Calculated properties

[PBEsol+D3(BJ)] SrCaAg in I4mm, (100) surface plane, 9.5-Å-thick slab: density of electronic states g(E) within roughly 0.2 eV on either side of the Fermi level = 0.811 states/eV per atom
[DFT-r2SCAN] CrIr₅ in Cmmm: density of electronic states g(E) within roughly 0.2 eV on either side of the Fermi level = 0.696 states/eV per atom, spin polarisation of the electronic states near the Fermi level = 25.45 %, maximum local spin moment = 2.204 μ_B
[DFT (LDA)] WPt₅ in P6̄2m: density of electronic states g(E) within roughly 0.2 eV on either side of the Fermi level = 1.055 states/eV per atom
[optPBE-vdW] TiNbC in R3m, (112̄0) surface plane, 4.6-Å-thick slab (remark: doubtful: the k-mesh, or the interpolation on it, may be too coarse): density of electronic states g(E) within roughly 0.2 eV on either side of the Fermi level = 1.180 states/eV per atom
[optPBE-vdW] infinite-layer NdNiO₂: density of electronic states g(E) within roughly 0.2 eV on either side of the Fermi level = 1.868 states/eV per atom, mean magnitude of the group velocity on the Fermi surface = 0.869 10⁵ m/s, spin polarisation of the electronic states near the Fermi level = 83.34 %, maximum local spin moment = 3.020 μ_B
[WC] Y₃Zn₂Ga in P4/mmm: density of electronic states g(E) within roughly 0.2 eV on either side of the Fermi level = 0.889 states/eV per atom
[TM] HfGe in P6₃/mmc: density of electronic states g(E) within roughly 0.2 eV on either side of the Fermi level = 0.361 states/eV per atom, mean magnitude of the group velocity on the Fermi surface = 5.030 10⁵ m/s
[DFT-HSE06] Ta₂NbMo₃ in R3̄m: density of electronic states g(E) within roughly 0.2 eV on either side of the Fermi level = 0.475 states/eV per atom, GH = 85.43 GPa, aggregate Young's modulus Y (VRH) = 229.2 GPa, second-order elastic constant C11 = 372.9 GPa, second-order elastic constant C12 = 196.5 GPa, second-order elastic constant C13 = 166.7 GPa
[DFT-HSE06] NbCr₃C₄ in Fmm2: density of electronic states g(E) within roughly 0.2 eV on either side of the Fermi level = 0.220 states/eV per atom
[rVV10] MoVB₄ in P6/mmm: density of electronic states g(E) within roughly 0.2 eV on either side of the Fermi level = 0.447 states/eV per atom
[DFT-HSE06] L12 CrPt3 in Pm-3m: density of electronic states g(E) within roughly 0.2 eV on either side of the Fermi level = 0.998 states/eV per atom, spin polarisation of the electronic states near the Fermi level = 45.39 %, maximum local spin moment = 3.483 μ_B [experiment: ordered moment 2.88 μB (for Cr, polarized neutron diffraction)]
[rSCAN] hcp Cu in P63/mmc: density of electronic states g(E) within roughly 0.2 eV on either side of the Fermi level = 0.303 states/eV per atom, mean magnitude of the group velocity on the Fermi surface = 10.32 10⁵ m/s
[DFT-HSE06] La₂PdGa₁₀ in I4/mmm, (101) surface plane, 8.6-Å-thick slab: density of electronic states g(E) within roughly 0.2 eV on either side of the Fermi level = 0.316 states/eV per atom
[optB88-vdW] CaLu2Ru in P4/mmm: density of electronic states g(E) within roughly 0.2 eV on either side of the Fermi level = 0.652 states/eV per atom
[r2SCAN+SOC] V₂PdSi₂ in Immm: density of electronic states g(E) within roughly 0.2 eV on either side of the Fermi level = 0.583 states/eV per atom
[rVV10] TaPt₂SSe₅ in P3m1, at p = 2 GPa: density of electronic states g(E) within roughly 0.2 eV on either side of the Fermi level = 0.325 states/eV per atom